DFT results

1. hexagonal SrAuBi [P63/mmc]: TPSS volume 30.1 Å³ per atom [experiment: volume = 28.80 Å³/atom (diffraction)]
2. tetragonal FeB2O4 [I-4]: r2SCAN+U volume 8.5 Å³ per atom